Computed values

| Formula | Space group | Case | Functional | Remark | Result | experiment |
|---|---|---|---|---|---|---|
| NaVWO6 | Cm | - | r2SCAN meta-GGA | - | mean atomic volume 12.8 Å3/atom | - |
| YBi2O4I | P4/mmm | - | r²SCAN+rVV10 | - | magnetic moment per atom 0.00 μB/atom | - |
| PtAu5In4 | P3m1 | no spin | r2SCAN meta-GGA | - | formation energy -0.28 eV/atom | - |
| Rb2HfSe3 | R-3 | - | r²SCAN+rVV10 | - | formation energy -1.53 eV/atom | - |
| LiLaO2 | P21/c | - | r2SCAN meta-GGA | - | mean atomic volume 13.1 Å3/atom | - |
| ordered W$_{0.5}$Mo$_{0.5}$Te$_2$ | No. 31 | isolated sheet, 4-layer | PBE+D3(BJ) | - | energy of cleavage 0.60 J/m2 | - |
| MoRuNiAl | No. 99 | - | MACE-MPA-0 (machine-learned potential) | - | lowest Γ-point phonon frequency excluding acoustic modes (imaginary reported as negative) 110.0 cm⁻¹ | - |
| Ti$_2$NSe | No. 194 | - | GGA-PBE | - | mean atomic volume 13.2 Å3/atom | - |
| Hf$_7$O$_{10}$F$_8$ | No. 10 | - | HSE06 hybrid DFT | without LO-TO splitting | top zone-centre optical mode 898 cm⁻¹ | - |
| Tl$_2$HfI$_6$ | No. 128 | - | HSE06 hybrid DFT | - | calculated minimum direct band gap 2.91 eV | - |
| Ca$_4$Mn$_3$O$_7$ | No. 146 | double counting: following, kelvin: 600 | PBEsol+DMFT at 600 K, paramagnetic | - | charge gap of the paramagnetic DMFT solution 4.4 eV; maximum persistent local magnetic moment along one axis in the paramagnetic state (DMFT) 4.9 μ_B; highest DMFT-calculated instantaneous local moment along the quantization axis 4.87 μ_B | - |
| GaAlB$_2$N$_4$ | No. 44 | - | DFT-LDA | - | calculated minimum direct energy gap 2.022 eV | - |
| MgO | Fm-3m | -1.2% biaxial strain in the (001) plane | PET-OMAD-S (machine-learned potential) | - | energy relative to the unstrained structure 2.935 meV/atom; average of the two in-plane principal stresses (tension taken as positive) -4.277 GPa | - |
| Cs$_2$Ni$_3$P$_3$ | No. 187 | - | r²SCAN+rVV10 | - | formation energy -0.49 eV/atom | - |
| Mg$_2$Cd | No. 225 | - | r2SCAN meta-GGA | - | electron-phonon resistivity at 300 K 6.7 μΩ·cm | - |
| PbSn$_3$Se$_2$S$_2$ | No. 6 | - | r2SCAN meta-GGA | - | average electron effective mass 0.22 mₑ | - |
| Ta2NbWRu4 | P4mm | - | GGA-PBEsol | - | mean atomic volume 15.3 Å3/atom | - |
| H in Sc-doped Al (10000 ppm Sc, 150 °C) | - | - | PBE with harmonic transition-state theory and trapping | - | log10 of the apparent diffusion coefficient in m²/s -9.917 | - |
| hexagonal nickel antimonide | - | uniaxial [0001] strain of +3%, laterally clamped | SevenNet-l3i5 (machine-learned potential) | - | lowest Γ-point phonon frequency excluding acoustic modes (imaginary reported as negative) 102.3 cm⁻¹ | - |
| Cu/Ru(0001) at −1% strain, 150 °C, 100 Pa | - | - | RPBE | - | minimum site-exchange energy with the second layer 1.44 eV; forward barrier of the O + H step 1.19 eV | - |
| tetragonal diplatinum silicide | - | biaxially strained by +1% in the (001) plane | r2SCAN meta-GGA | - | ab-plane ρ × λ 16.89 10⁻¹⁶ Ω m²; bulk resistivity × MFP, c direction 6.314 10⁻¹⁶ Ω m²; energy relative to the unstrained structure 3.467 meV/atom; average of the two in-plane principal stresses (tension taken as positive) 3.363 GPa | - |
| La$_2$I$_3$ | No. 164 | - | r²SCAN+rVV10 | - | density ρ 5.98 g/cm^3; atomisation energy per atom 3.98 eV/atom; Fermi-level density of states 0.464 per eV per atom | - |
| Ti$_2$CuIn | No. 139 | - | GGA-PBE | - | mean density of states in a window of roughly ±0.2 eV centred on E$_F$ 1.243 states/eV per atom; average Fermi velocity 3.384 10⁵ m/s | - |
| W | Im-3m | - | GGA-PBEsol | - | electron-phonon resistivity at 300 K 5.2 μΩ·cm | resistivity 5.49 μΩ cm (bcc, 293 K) |
| SnGe | F-43m | +3% biaxial strain in the (001) plane | r2SCAN meta-GGA | - | calculated energy band gap 0.00 eV | - |
| indium monoselenide | - | isolated sheet, bilayer, one layer rotated by 180°, Se at the hollow site | rev-vdW-DF2 | - | interlayer binding energy E$_b$ of the two sheets 0.270 J/m2 | - |
| LiScS2 | R-3m | at 8 GPa | HSE06 hybrid DFT | - | calculated energy band gap 2.03 eV | - |
| lithium antimonide | No. 225 | uniaxial strain ε = -1.6% along [110] | PBE0@PBE | - | calculated minimum direct energy gap 3.826 eV | Li3Sb (Fm-3m): smallest direct gap 3.1 eV (film, optical) |
| pyrite-type silicon diarsenide | - | - | r2SCAN meta-GGA | - | width of the photon-energy interval showing hyperbolic behaviour 0.00 eV; CIELAB chroma C*$_{ab}$ 4; CIELAB lightness 76; redness (a*) 1; b* -4; minimum ħω_p over polarizations 3.07 eV | - |
| zinc-blende scandium phosphide | - | - | r²SCANh | - | mean atomic volume 26.0 Å3/atom | ScP (Fm-3m): volume 18.74 Å³/atom (diffraction) |
| CaCO3 | P6322 | - | r²SCAN, for one domain at 0 K | - | magnitude of d$_{33}$ along [001] 0.0 pC/N | - |
| Y$_3$Ag$_4$Si$_4$ | No. 71 | - | r2SCAN meta-GGA | - | total solar absorptance of a smooth, flat surface 51 %; negative of the ratio of the real to the imaginary part of the permittivity at 300 nm 0.17; spectral reflectance at 300 nm 47 %; T$_{vis}$ (daylight, 10 nm thick film) 24 %; polarization contrast in reflectance at 300 nm 3 points | - |